Calculated properties

CaNb2O4 (Pbcm) | r2SCAN | low-frequency dielectric constant: 12
Sc3GaO6 (#36), evaluated at temperature T = 600 K | r2SCAN | size of cubic forces relative to harmonic forces in per cent for classical thermal motion: 21 | percent 4-phonon contribution to τ⁻¹ of heat-carrying phonons: 13 | coherence contribution to lattice thermal conductivity in percent: 37
HfNi14Ga (#123) | r2SCAN | number of electrons in occupied 4p states per Ga atom: 2.7 | barycentre of the filled part of the Ga 4p band referenced to the Fermi energy: -4.32 eV
MnN2Se2 (#12) | r2SCAN+rVV10 | elastic constant C44: 3.6 GPa | elastic constant C55: 4.1 GPa | elastic constant C66: 27.1 GPa | elastic constant C15: 0.8 GPa | elastic constant C25: -1.3 GPa | elastic constant C35: 1.1 GPa
I3Cl (Cmc21) | HSE06 | computed direct gap Eg^dir: 2.01 eV | computed Eg (with SOC): 1.94 eV | computed Eg^dir (with SOC): 1.94 eV
CaThB8 (Cmmm) | r2SCAN | intraband plasma frequency: 3.37 eV | rms electron group velocity at EF: 5.34 ×10⁵ m/s | bulk resistivity × electron mean free path: 24.6 ×10⁻¹⁶ Ω m² | minimum unscreened plasma frequency: 2.78 eV | maximum plasma frequency: 4.30 eV | product of bulk resistivity and mean free path (ρ0λ) along the optimal axis: 15.7 ×10⁻¹⁶ Ω m²
CuNiO2 (#194) | r2SCAN+U | local magnetic moment on Cu: -0.24 μ_B | local magnetic moment on Ni: 1.36 μ_B | local magnetic moment on O: -0.08 μ_B
BaSrCu3 (#156) | r2SCAN+rVV10 | zz component of the Ba electric-field-gradient tensor in its principal axis system: -11.9 ×10²¹ V/m² | (Vxx − Vyy)/Vzz at the Ba site: 0.00 | magnitude of the Ba quadrupole coupling constant: 67.7 MHz | highest-frequency Ba NQR line: 33.9 MHz | zz component of the Sr electric-field-gradient tensor in its principal axis system: -3.05 ×10²¹ V/m² | (Vxx − Vyy)/Vzz at the Sr site: 0.00
(110)-oriented Fe15Ge surface (#65), terminated by 4 Fe over 4 Fe and 4 Fe | r2SCAN | vacuum work function: 4.0 eV
BaIrSn5 (#123) | r2SCAN | real part of the relative permittivity at 633 nm: 0.36 | imaginary part of the dielectric function at 633 nm: 24
Hg(PF6)Br (P1) | r2SCAN+rVV10 shifted to the HSE06 gap | refractive index in the long-wavelength limit: 1.73 | ion-clamped dielectric constant: 3.00 | optical constant n at 589 nm: 1.79 | birefringence Δn at long wavelengths: 0.459 | birefringence (λ = 589 nm): 0.571 | Abbe number Vd: 15
Ca2FeNbO6 (#14) | r2SCAN | volume per atom: 12 A^3/atom
TaNbGaC (Pc), 2 + 2 superlattice | PET-MAD-S 1.6 (machine-learned potential) | isotropic shear modulus μ (Hill approximation): 102.4 GPa | Young's modulus E in the Hill approximation: 257.1 GPa | ν_VRH: 0.256 | polycrystalline P-wave velocity: 5.492 km/s | polycrystalline shear wave velocity: 3.146 km/s | Debye temperature ΘD from the average sound velocity: 429.0 K
Zr2N2Se (P63/mmc) | HSE06 | computed electronic band gap: 1.1 eV
Ni3(P2O7)2 (#14) | HSE06 | highest Ni on-site moment magnitude within atom-centered spheres: 1.70 μ_B
CuIrF6 (#15) | r2SCAN | closest Cu–F contact distance: 1.90 angstrom | closest Ir–F contact distance: 1.92 angstrom
boron nitride (#42), [001]–[010] shear strain: +3.6% | GFN1-xTB (tight binding) | lowest q = 0 optical phonon frequency ν_opt (minus sign if imaginary): 636.0 cm-1
Ga2AsP(110) covered by Dy | r2SCAN with HSE06 band edges (remark: this method failed a lab check: a barrier's change between two contacts on one III–V crystal; this method failed a lab check: a barrier's change between two nitrides or other such compounds on Si or Ge; 4f levels left out) | n-SBH: 0.94 eV | p-SBH: 0.87 eV
Ca3RhGa3Ge2 (#189) | r2SCAN | CIELAB lightness: 78 | CIE a*: -6 | b* value: 4 | chroma C*: 7
(100)-oriented Rh3Sn4 surface (#12), film 12.5 angstroms in thickness | r2SCAN+rVV10 | computed electronic band gap: 0.0 eV
Nb2NiS6 (#12) | r2SCAN+rVV10 | unscreened Drude plasma energy: 1.85 eV | minimum unscreened ħω_p over polarizations: 0.23 eV | lowest-energy plasmon: 21.52 eV | solar absorptance of an opaque sample: 65 % | luminous transmittance T_lum for a 10 nm thin film: 40 % | spectral width of the indefinite-permittivity range: 0.24 eV
barium magnesium carbonate (#167) | r2SCAN shifted to the HSE06 gap | refractive index in the long-wavelength limit: 1.64 | ion-clamped dielectric constant: 2.70 | optical constant n at 589 nm: 1.66 | birefringence Δn at long wavelengths: 0.161 | birefringence (λ = 589 nm): 0.169 | Abbe number Vd: 69; vs experimental value: refractive index 1.694 (at 589 nm, in the basal plane, 298 K, immersion)
KCu2NbSe4 (#40), F atom occupying a Se lattice site, 4b site (0.25, 0.29, 0.49) | r2SCAN+rVV10 with HSE06 band edges | transition level ε(0/+) measured from the VBM: 1.31 eV | donor ionization energy (0/+): 0.90 eV | acceptor ionization energy (-/0): 1.89 eV | transition level ε(-/0) measured down from the CBM: 0.32 eV
Mg14AlSi (#187) | r2SCAN | electronic DOS at the Fermi energy: 0.40 per eV per atom